First-principles data

Crystal; Space group; Case; Theory; Remark; Result; experiment
Ba₄FeTi₂O₁₀; Cmce; -; r²SCAN+U and HSE06; -; "electronic part of the relative permittivity (εel) 4.35; ε0 − ε∞ 21.2; index of refraction 2.09; refractive index anisotropy (Δn) 0.074; normal-incidence reflectivity from ε∞ 0.124; clamped-ion polarisability 31.3 Å³ per formula unit"; -
Y₂Pt₃AuAl₄; P4̄m2; -; r²SCAN; -; density of electronic states at εF 0.55 per eV per atom; -
Ca₅Bi₃; P6₃/mcm; -; r²SCAN+rVV10; the magnetic order is undecided; net magnetization 0.1 Bohr magnetons per atom; -
RhCoPtAl; Pmmm; spins parallel; DFT-LDA; doubtful; largest on-site spin moment 0.833 μ_B; -
Na₂TlInBr₄; P2/m; -; GGA-PBEsol; -; "lowest q = 0 optical phonon frequency ν_opt (minus sign if imaginary) 28.56 cm^-1; mean electronic dielectric constant ε∞ 4.149; isotropically averaged refractive index n(λ → ∞) 2.037"; -
Rh6CuZn; C2/m; -; r²SCAN; -; "magnitude of e²qQ/h at the Zn site 1.33 MHz; highest-frequency Zn NQR line 0.393 MHz"; -
AcCuTeO₆; P312; -; r²SCAN; -; "m* of holes parallel to the (001) plane 6.4 m_e; m*h,∥c 9.4 m_e"; -
CdIn₄P₄S; R3m; -; r²SCAN + spin-orbit coupling; The undoped crystal's own electrons and holes change the coefficient by 10 μV/K or more up to 10¹⁸ per cm³ at 900 K, and the second set's often at heavier doping and lower temperature too. Those values hang on the gap, and on giving electrons and holes the same relaxation time. r2SCAN usually makes a gap too narrow. HSE06 gives these bands a gap of 1.28 eV; "thermoelectric power of the undoped crystal parallel to the a axis at 600 K -517 μV/K; thermoelectric power of the undoped crystal parallel to the a axis at 900 K -340 μV/K; intrinsic Seebeck coefficient along the c axis at 600 K -831 μV/K; intrinsic Seebeck coefficient along the c axis at 900 K -561 μV/K"; -
Ce4N2Te2Se; C2/m; -; r²SCAN+rVV10; -; "N-site Vzz -1.09 ×10²¹ V/m²; quadrupole asymmetry parameter for nitrogen 0.12; magnitude of e²qQ/h at the N site 0.540 MHz; highest-frequency N NQR line 0.421 MHz; Te-site Vzz 1.06 ×10²¹ V/m²; quadrupole asymmetry parameter for tellurium 0.22"; -
Zr3AlC2 MAX phase; P63/mmc; dilute Cu solute; r²SCAN; it replaces Al; "solution energy referenced to the solute chemical potential at saturation 1.16 eV; ΔV on adding the solute -1.7 Å³ per solute atom"; -
rock-salt AmTe; -; -; r²SCAN+rVV10; -; "Am-site μ_spin magnitude (incl. SOC) 6.42 μ_B; total ms (with SOC) 6.83 μB per formula unit"; -
pyrochlore Bi₂Sn₂O₇; Fd3̄m; conduction electrons; r²SCAN + spin-orbit coupling; -; maximum power factor divided by relaxation time at 300 K with a Seebeck coefficient magnitude of at least 100 μV/K 2.8 ×10¹⁰ W/(m K² s); -
Fm3̄m SrF₂(111)/P3̄m1 Pr₂O₃(0001) heterostructure; -; -; r²SCAN+rVV10 with HSE06 band edges; 4f levels left out; "valence band offset (SrF₂ relative to Pr₂O₃) -3.12 eV; conduction band offset (SrF₂ relative to Pr₂O₃) 0.751 eV"; -
Co₄Ni₄N; I4/mmm; +3.6% uniaxial strain along [001]; GGA-PBEsol; -; "lattice parameter a 4.938 Å; cell length c 7.455 Å; crystal density 8.853 g cm⁻³; mean nearest-neighbor separation 1.989 Å; smallest first-neighbour distance of nickel 1.906 Å; distance from nickel to the furthest atom in its first coordination sphere 2.555 Å"; -
Ti2AlO; P63/mmc; -; r²SCAN; -; "magnitude of e²qQ/h at the Al site 13.0 MHz; highest-frequency Al NQR line 3.90 MHz; O-site Vzz -0.42 ×10²¹ V/m²; quadrupole asymmetry parameter for oxygen 0.00; magnitude of e²qQ/h at the O site 0.257 MHz; highest-frequency O NQR line 0.077 MHz"; -
Cu₂Mg₃(AsO₄)₃; C2/c; -; HSE; -; calculated direct band gap 2.51 eV; -
non-crystalline Zr₀.₅₄Hf₀.₂₇Ti₀.₁₉O₂; -; -; r²SCAN+rVV10; a learned potential made the glass; "mean Born effective charge of hafnium 5.06 e; mean Born effective charge of oxygen -2.58 e; mean Born effective charge of titanium 4.81 e; mean Born effective charge of zirconium 5.26 e"; -
SrPb₂O₂Se; P2₁/m; at 600 K; r²SCAN; -; "κph 0.72 W m⁻¹ K⁻¹; isotopically pure lattice thermal conductivity 0.72 W m⁻¹ K⁻¹; lattice thermal conductivity at a grain size of 100 nm 0.66 W m⁻¹ K⁻¹; thermal diffusivity due to phonons 0.42 mm²/s; constant-volume volumetric heat capacity ρc_v 1.71 MJ/(m³ K); heat-capacity-weighted anharmonic phonon linewidth as a percentage of frequency 6.6"; -
amorphous Ge6Se57Te37; -; -; r²SCAN+rVV10; "a learned potential made the glass; its conductivities tend to be high"; "minimum thermal conductivity at 300 K (Cahill-Pohl model) 0.24 W m⁻¹ K⁻¹; glass-limit thermal conductivity from Cahill's formula for T ≫ ΘD 0.25 W m⁻¹ K⁻¹; longitudinal wave velocity 2.15 km s⁻¹; S-wave velocity 1.17 km s⁻¹"; -
CsKTi₂O₁₂I₂; C2; +2.4% biaxial strain in the (001) plane; HSE; -; calculated electronic band gap 3.7 eV; -
Sc3MnAl3Si2; P-62m; neutral Si vacancy, Si-rich; r²SCAN; -; formation energy 2.3 eV; -
NaN₂HO₆; C2/c; -; r²SCAN; -; calculated electronic band gap 4.0 eV; -
Cs₃H₂F; Immm; -; r²SCAN; -; "lattice parameter a 4.389 Å; b-axis lattice constant 6.225 Å; cell length c 13.26 Å; crystal density 3.848 g cm⁻³; mean nearest-neighbor separation 3.070 Å; smallest first-neighbour distance of cesium 3.026 Å"; -
Rb₂LiHgCl₅; Cmc2₁; -; r²SCAN+rVV10; -; "distance to the convex hull 20 meV/atom; atomization energy per atom 2.96 eV/atom; crystal density 3.71 g cm⁻³; ΔHf (incl. SOC) -1.780 eV/atom"; -
AgIn₅Te₈; P4̄2m; -; HSE; -; calculated direct band gap 1.09 eV; AgIn5Te8 (alloy, I-42m): band gap 0.99 eV (UV-vis absorption)
Ce₃Nd₄PmN₈; R3̄m; -; HSE; 4f levels left out; calculated electronic band gap 0.0 eV; -
double perovskite Sr₂YBiO₆; -; neutral V_O, O-rich; r²SCAN+rVV10; -; formation energy 3.3 eV; -
BeP₂; C2/c; O_P, site 8f at 0.17 0.06 0.92; HSE; -; "E(0/-) - E_VBM 0.93 eV; E_CBM - E(0/-) 0.62 eV"; -
La4GeS3; I4/mmm; -; r²SCAN+rVV10; -; "⟨q_Bader⟩(La) 1.59 e; ⟨q_Bader⟩(Ge) -1.85 e; ⟨q_Bader⟩(S) -1.51 e"; -
AgCu₂IrCl₈; P1̄; -; r²SCAN; -; net magnetization 0.0 Bohr magnetons per atom; -
R3m MoS₂(0001)/P4₁2₁2 SiO₂(101) heterostructure; -; -; r²SCAN+rVV10 with HSE06 band edges; -; "valence band offset (MoS₂ relative to SiO₂) 3.72 eV; conduction band offset (MoS₂ relative to SiO₂) -2.42 eV"; -
Zr4Rh4SbAs3; P-43m; -1.5% uniaxial strain along [001]; GGA-PBEsol; -; "direction-averaged hole mass mh (harmonic mean) 0.381 m_e; strain energy 2.054 meV/atom; axial stress under uniaxial loading (tensile positive) -2.291 GPa"; -